Calculated properties

r2SCAN+rVV10 predicts that 1T-SnSe₂ (P3̄m1) (at 8 GPa) has a lowest optical phonon frequency at Γ (imaginary shown as negative) of 152.6 cm⁻¹.
HSE06 hybrid DFT gives Si substituting for Sb in a sheet of BiSbTe3 (under +0.8% of biaxial strain in its plane, 25% Si) a WF of 5.2 eV.
GGA-PBEsol predicts that UNBr (P4/nmm) has a PBEsol energy gap between non-f states at the valency found in the Hubbard-I limit of 2.5 eV.
PET-OMat-S (machine-learned potential) predicts that AlB2-type TiB2 (P6/mmm) (at 1.5 GPa) has an atomic volume of 9 Å³ per atom. Experimentally, TiB2 (P6/mmm) at ambient pressure has a volume of 8.55 Å³/atom (diffraction).
GGA-PBEsol gives half-Heusler LuNiSb (F-43m) a ν_VRH of 0.240, a longitudinal acoustic velocity (polycrystalline average) of 4.450 km/s, an isotropic aggregate VS of 2.603 km/s and a ΘD (elastic) of 318.2 K. Experiment gives LuNiSb (F-43m) a longitudinal speed of sound of 4.5 km/s (polycrystal, 295 K, ultrasonic pulse measurement) and a transverse speed of sound of 2.585 km/s (polycrystal, 295 K, ultrasonic pulse measurement).
r2SCAN+rVV10 gives AlNaSiO₄ (Pc) a D_calc of 2.56 g/cm^3, a formation energy with respect to competing phases of 5 meV atom⁻¹ and a cohesion energy of 6.01 eV/atom. When AlNaSiO4 (nephelite, P63) is measured, the density is 2.619 g/cm³ (294 K).
r2SCAN+U predicts that CrScO₂ (R3̄m) has an atomic volume of 13 Å³ per atom.
r2SCAN with spin-orbit coupling gives ZnKAs (P6̄m2) a signed inversion gap at the r2SCAN level (positive if normal, negative if inverted) of 0.82 eV.
r2SCAN+U predicts that CrRb₂F₄ (P4/mmm) has a net spin moment of 0.0 μB per atom.
r2SCAN meta-GGA gives β-Sn (I4₁/amd) ((001)-plane biaxial strain: +2.4%, cell clamped out of plane) (remark: without LO-TO splitting) a maximum zone-center phonon frequency (no LO-TO splitting) of 108 cm⁻¹. Experimentally, unstrained Sn (β-Sn, I41/amd) has a highest zone-centre phonon of 132.5 cm⁻¹ (Γ5 mode, neutron scattering).
r2SCAN+rVV10 predicts that ReAu₂Br₆ (I4/m) has a net spin moment of 0.0 μB per atom.
SevenNet-l3i5 (machine-learned potential) gives TiCa₂TeO₆ (C2/m) a lowest optical phonon frequency at Γ (imaginary shown as negative) of -331.0 cm⁻¹.
r2SCAN+rVV10 predicts that lanarkite-type MoPb₂O₅ has a D_calc of 7.27 g/cm^3, a formation energy with respect to competing phases of 5 meV atom⁻¹ and a cohesion energy of 5.12 eV/atom. Experimentally, it has a density of 7.1 g/cm³ (single crystal).
GGA-PBEsol predicts that zinc blende GaP (F4̄3m) (at 1.5 GPa) (remark: without LO-TO splitting) has a maximum zone-center phonon frequency (no LO-TO splitting) of 364 cm⁻¹. Experiment gives GaP (F-43m) at ambient pressure a highest zone-centre phonon of 366 cm⁻¹ (300 K, infrared reflectivity).
r2SCAN meta-GGA gives CuLi₅Se₃ (Imm2) a ΔHf of -1.2 eV/atom.
PBE0@PBE predicts that CsBrF₆ (R3̄) has a computed lowest direct band-gap energy E_dir of 6.094 eV.
GGA-PBE gives NaCl-type LiBr a GH of 16.34 GPa, a Young's modulus (Voigt–Reuss–Hill average) of 40.51 GPa, a C11 of 42.85 GPa, a C12 of 17.46 GPa, a C44 of 19.34 GPa and a maximum phonon frequency at Γ (simulation cell) of 184.4 cm⁻¹. Experiment gives it a shear modulus of 15.06 GPa (rock salt, 295 K, Hill average of single-crystal elastic constants, ultrasonic pulse), a Young's modulus of 37.67 GPa (NaCl structure, polycrystal, 298 K, Voigt-Reuss-Hill average of single-crystal constants, from single-crystal elastic constants), a C11 of 39.4 GPa (300 K), a C12 of 18.8 GPa (rock salt, single crystal) and a C44 of 18.85 GPa (NaCl type, single crystal, 300 K, adiabatic).
r2SCAN+rVV10 predicts that Zn3SiAs2Te2 (P-4m2) has a ΔHf of -0.3 eV/atom.
r2SCAN meta-GGA predicts that BiBaO₂I (Cmcm) has an average sound velocity vm of 1.87 km/s, a highest acoustic velocity v_max over all propagation directions of 4.08 km/s, a min. single-crystal sound speed (all directions) of 1.43 km/s, an acoustic impedance Z (polycrystal) of 20.4 MRayl and an amorphous limit of the lattice thermal conductivity at 300 K from the Cahill model of 0.41 W m⁻¹ K⁻¹.
GGA-PBEsol predicts that hexagonal diamond Si (P6₃/mmc) has an incompressibility of 94 GPa. As measured, Si (phase not stated) has a bulk modulus of 99.2 GPa (single crystal, 77.2 K, from single-crystal elastic constants).
GGA-PBE predicts that FeTiH₆ (P6₃mc) has a ΔHf of -0.1 eV/atom.
r2SCAN meta-GGA gives AuPd₂Lu (I4/mmm) a D_calc of 13.93 g/cm^3, a cohesion energy of 4.85 eV/atom and a DOS(EF) of 0.253 per eV per atom.
r2SCAN meta-GGA gives TaCo₂CsSe₆ (Cm) a net spin moment of 0.0 μB per atom.
r2SCAN meta-GGA predicts that AgSrNaC₄ (R3m) has a D_calc of 2.61 g/cm^3, a formation energy with respect to competing phases of 374 meV atom⁻¹ and a cohesion energy of 4.90 eV/atom.